Simulation summary

Compound  Space group  Case  observed  Theory  Remark  Result
rhombohedral ZrNaS2  R-3m, No. 166  -  -  r²SCAN  -  daylight through a 10 nm film 91 %; width of hyperbolic range 1.19 eV; mean interband ε2 from 800 to 2500 nm 0.22
monoclinic lutetium niobate  P2/c, No. 13  Lu interstitial (Lu_i)  -  r2SCAN with HSE06 band edges  -  emission width at 300 K (hole capture at charge +2) 0.44 eV
double perovskite ReCdBa2O6  -  -  -  r²SCAN  -  volume 14.5 Å³/atom
Sr3BiN(100) on Cu2ZnSnS4(100)  -  -  -  r2SCAN+rVV10  -  work of separation 1.70 J/m²; shortest distance across 1.80 Å
tetragonal AlIn2Sc3  P4/mmm, No. 123  -  -  r²SCAN  -  plasma frequency 3.40 eV; rms Fermi velocity 4.12 ×10⁵ m/s; resistivity times mean free path 19.2 ×10⁻¹⁶ Ω m²; lowest plasma frequency 2.70 eV; highest plasma frequency 3.71 eV; resistivity times mean free path along best axis 16.3 ×10⁻¹⁶ Ω m²
rhombohedral zinc oxide  R3m, No. 160  at 300 K  ZnO (P63mc): thermal conductivity 54 W/(m K) (single crystal, along c, 300 K); ZnO (wurtzite, P63mc): thermal conductivity 60 W/(m K) (in the basal plane)  r²SCAN  -  lattice thermal conductivity (a) 39 W/(m K); lattice thermal conductivity (b) 39 W/(m K); lattice thermal conductivity (c) 38 W/(m K)
SrMgSSe  R3m  -  -  MACE-MPA-0 (machine-learned potential)  -  volume 24.3 Å³/atom
orthorhombic AlSc2N3  Pmmm, No. 47  -  -  PET-OMAD-S (machine-learned potential)  -  energy of formation -1.75 eV/atom
MgTiIrAl  F-43m  -  -  r²SCAN  -  volume 15.0 Å³/atom
rhombohedral Al2In3As3Sb2  R3m, No. 160  +3% biaxial strain in the (10-10) plane, other dimensions held  -  MACE-MPA-0 (machine-learned potential)  without LO-TO splitting  top optical phonon 300 cm-1
rhombohedral NiCaF6  R-3, No. 148  +1.5% uniaxial strain along [1-100]  -  r²SCAN  -  lowest optical phonon at the zone centre (negative if imaginary) 116.4 cm⁻¹; mean electronic relative permittivity 2.690; long-wavelength refractive index (mean over directions) 1.640
Ti3C2Si MAX phase  -  -  volume 11.96 Å³/atom (diffraction)  r2SCAN+rVV10  -  volume 11.9 Å³/atom
orthorhombic NbTaP  Pnma, No. 62  -  -  r²SCAN  -  resistivity times mean free path along worst axis 18.6 ×10⁻¹⁶ Ω m²
orthorhombic dicobalt boride  Pnma, No. 62  -  Co2B (I4/mcm): volume 8.85 Å³/atom (diffraction)  GGA-PBEsol  -  volume 8.5 Å³/atom
SrAg11Zn  C2/m  -  -  r²SCAN  -  interband ε2 (0.5 eV) 92; interband ε2 (0.75 eV) 59; interband ε2 (1 eV) 44; interband ε2 (1.25 eV) 22; interband ε2 (1.5 eV) 13; interband ε2 (2 eV) 6.1
orthorhombic ZnAuBa  Immm, No. 71  -  -  r²SCAN  -  permittivity at 633 nm (ε1) -8.1; permittivity at 633 nm (ε2) 11
orthorhombic AuLi3S2  Ibam, No. 72  electrons  -  r2SCAN + spin-orbit coupling  -  highest power factor over relaxation time (300 K) 5.4 ×10¹⁰ W/(m K² s); highest power factor over relaxation time (600 K) 15 ×10¹⁰ W/(m K² s); highest power factor over relaxation time (900 K) 25 ×10¹⁰ W/(m K² s)
AlWTaTi  -  (110) film, about 12 Å thick, with Ag for the outermost Al  -  HSE  -  density of states within about 0.2 eV of the Fermi level 0.500 states/eV per atom
monoclinic Ag5LaBa2Se6  C2/m, No. 12  -  -  HSE  -  theoretical band gap 1.96 eV
hexagonal RhLa3Sr  P63/mmc, No. 194  -  -  r²SCAN  -  mean Bader charge (Sr) 0.90 e; mean Bader charge (La) 0.32 e; mean Bader charge (Rh) -1.87 e
rhombohedral AuPt2Ba  R-3m, No. 166  -  -  r²SCAN  -  bulk modulus 78 GPa
orthorhombic Pt3Ru  Cmmm, No. 65  -  -  r²SCAN  -  phonon-limited resistivity at 300 K 17.9 μΩ cm
Mo6Ru7  R-3m  on the lattice of Mo6Co7  -  optB88-vdW  -  density of states within about 0.4 eV of the Fermi level 0.927 states/eV per atom
Au2Sb  P63/mmc  (0001) surface, 17.1 Å film  -  r²SCAN  -  density of states within about 0.2 eV of the Fermi level 0.454 states/eV per atom